HSE run on AsLa3O3(100) surface (space group C2/m), O termination above La, from the bulk band edges finished: surface ionisation energy = 2.86 eV
AM05 run on KNaPH (space group P3m1), +3% uniaxial strain along [11-20], other dimensions held finished: harmonic average of the effective mass of holes over crystal directions = 1.145 m_e, energy difference ΔE with respect to the unstrained lattice = 2.799 meV/atom, stress along the uniaxial loading direction (positive for tension) = 1.192 GPa
r²SCAN + spin-orbit coupling run on As4CdGa4S (space group R3m) (remark: The undoped crystal's own electrons and holes change the coefficient by 10 μV/K or more up to 10¹⁸ per cm³ at 900 K, and the second set's often at heavier doping and lower temperature too. Those values hang on the gap, and on giving electrons and holes the same relaxation time. r2SCAN usually makes a gap too narrow. HSE06 gives these bands a gap of 1.17 eV) finished: electrical conductivity per relaxation time σ/τ of the undoped material at 600 K = 0.0014 ×10¹⁸ per Ω m s, electrical conductivity per relaxation time σ/τ of the undoped material at 900 K = 0.032 ×10¹⁸ per Ω m s
LDA run on CaTiN2 (space group Pmmn) finished: cell volume per atom = 12.8 Å^3/atom; vs measured: volume = 13.41 Å³/atom (293 K, diffraction)